Crystal, Symmetry, System, Functional, Remark, Result, experimental value
FeO6ReSr2, No. 87, "(001)-oriented surface, top layer half a plane of Sr2O2, then FeReO4", r2SCAN, -, surface energy 1.3 J/m2, -
F7ScSn, No. 4, -, r2SCAN shifted to the HSE06 gap, -, refractive index at 589 nm (at 10° from a) 1.49; refractive index at 589 nm (along b) 1.51; refractive index at 589 nm (at 24° from c) 1.52, -
MnPd2O6, P-31m, -, r2SCAN+rVV10+SOC, -, net moment 0.3 μB/atom, -
Cu5Ga4, No. 2, -, r2SCAN, -, width of hyperbolic range 0.00 eV; mean interband ε2 from 800 to 2500 nm 48, -
O6SbTiTl, No. 149, (0001)-oriented surface, r2SCAN, -, surface ionization energy 7.5 eV, -
C24H18Cl4Mn2N12, No. 2, -, r2SCAN+rVV10, -, electron mass (at 6° from b) 41 m_e, -
CuF2, No. 12, -, r2SCAN+U, -, "electrons per atom (filled shells, Cu 3d) 9.1; band centre from the valence band top (filled shells, Cu 3d) -2.71 eV; electrons per atom (filled shells, F 2p) 5.7; band centre from the valence band top (filled shells, F 2p) -3.03 eV", -
cubic perovskite MnO3Sr, -, -, r2SCAN, -, energy of formation -2.6 eV/atom, -
Cl6Na2Pd, No. 14, -, r2SCAN shifted to the HSE06 gap, -, refractive index at 589 nm (at 12° from a) 2.31; refractive index at 589 nm (along b) 2.33; refractive index at 589 nm (at 22° from c) 2.35, -
Li3Pa3Se8, No. 166, -, r2SCAN+rVV10, -, mean Bader charge (Li) 0.90 e; mean Bader charge (Pa) 2.15 e; mean Bader charge (Se) -1.14 e, -
Ba6MgSr5, No. 71, -, r2SCAN, -, net moment 0.0 μB/atom, -
RuCo4Al5, P4/mmm, -, r2SCAN+rVV10, -, density of states within about 0.2 eV of the Fermi level 0.301 states/eV per atom, -
ordered Ba0.5Ca0.5, No. 227, -, LDA, doubtful, density of states within about 0.2 eV of the Fermi level 1.461 states/eV per atom; mean Fermi velocity 2.021 10⁵ m/s, -
Al3Ga2La3, No. 63, -, r2SCAN, -, interband ε2 (3 eV) 12; interband ε2 (5 eV) 9.0, -
Na8Mo2N4SO3, P1, -, HSE06, -, calculated smallest direct gap 3.529 eV, -
β-B4O7Sn, -, "(100)-oriented surface, top layer half a plane of SnO, then B, from the bulk band edges", r2SCAN, -, surface electron affinity 1.6 eV, -
F6GeHg3S2, No. 164, -, r2SCAN+rVV10 shifted to the HSE06 gap, -, refractive index at 589 nm (across c) 2.11; refractive index at 589 nm (along c) 1.88, -
AsNa3Sb2Sr3, No. 189, -, r2SCAN+rVV10, -, mean Bader charge (Na) 0.77 e; mean Bader charge (Sr) 1.38 e; mean Bader charge (Sb) -2.13 e; mean Bader charge (As) -2.18 e, -
BiPd8Sn2, No. 71, -, r2SCAN, -, reflectance (450 nm) 53 %; reflectance (550 nm) 61 %; reflectance (633 nm) 63 %; reflectance (650 nm) 63 %, -
MnO6Se2Sr, No. 14, "(001)-oriented surface, top layer MnSeO, then half a plane of O, half a plane of O and O", r2SCAN+U, -, filled surface states above valence top 0.12 eV; empty surface states below conduction bottom 0.42 eV; tensile surface stress averaged over directions 0.0 N/m, -
SrCO3, R3m, -1% uniaxial strain along [1-100], r2SCAN+D3(BJ)-ATM, -, "energy relative to the unstrained cell 0.515 meV/atom; uniaxial stress, positive in tension -1.296 GPa", -
ScAlO3 perovskite, Pnma, "Al on Sc's site, in the growth that favours it most", r2SCAN with HSE06 band edges, further charges may be stable, formation energy with Fermi level in mid gap 1.12 eV, -
AsBeCsO4, No. 33, "(110)-oriented surface, top layer half a plane of O, then 2 Cs", r2SCAN, -, outer atoms move out from slab middle (O) -0.17 Å, -
AgK2S4Sb, No. 34, "F_{S} center, 4c position, (x, y, z) = (0.04, 0.8, 0.32)", r2SCAN+rVV10 with HSE06 band edges, -, zero phonon line (electron capture at charge +1) 1.32 eV; classical barrier to nonradiative capture (electron capture at charge +1) 0.01 eV, -
CrMg2N4Ti, No. 12, "double counting: fixed, bands: pbesol, kelvin: 600", "PBEsol+DMFT at 600 K with a fixed double counting, paramagnetic", -, "paramagnet's gap by DMFT 0.0 eV; mass enhancement by DMFT 3.66; electronic heat capacity coefficient γ by DMFT, per formula unit 30.2 mJ/(mol K²); paramagnet's largest lasting local moment along one axis by DMFT 1.68 μB; largest instantaneous local moment along one axis by DMFT 2.38 μB", -
AlLa3, No. 221, -, r2SCAN, -, calculated band gap 0.0 eV, "band gap 0 eV (a metal, no gap)"
ordered Mg0.25Cd0.25Zn0.25Hg0.25Se, No. 25, "SL with (m, n) = (1, 1)", PET-OMAD-S (machine-learned potential), -, shear modulus (Hill average) 16.01 GPa; Young's modulus (Hill average) 43.53 GPa; highest zone-centre vibration of the computed cell 299.3 cm⁻¹; Poisson's ratio (Hill average) 0.360; longitudinal speed of sound in a polycrystal 3.586 km/s; transverse speed of sound in a polycrystal 1.679 km/s, -
Mn4RhS8, C2/m, at 300 K, r2SCAN, -, median free path (heat carriers) 39 nm; median speed (heat carriers) 2.8 km/s; median lifetime (heat carriers) 13 ps, -
FeMgO6Sn2, No. 1, -, r2SCAN+U, -, "sizes of spin moments (with spin-orbit coupling, Fe) 3.42 μB", -
PdPtTi2, Pm, -, EAM (force field), doubtful, bulk modulus 152 GPa, -
Bi2Ge2Te5, No. 160, -, r2SCAN+rVV10, -, hole mass (in the ab plane) 0.77 m_e; hole mass (along c) 2.5 m_e, -
Cl5Cs2FOs, No. 107, -, r2SCAN+rVV10, -, "electrons per atom (filled shells, Cs 5p) 6.0; band centre from the valence band top (filled shells, Cs 5p) -7.56 eV; electrons per atom (filled shells, Os 5d) 5.9; band centre from the valence band top (filled shells, Os 5d) -3.60 eV; electrons per atom (filled shells, Cl 3p) 5.5; band centre from the valence band top (filled shells, Cl 3p) -3.32 eV", -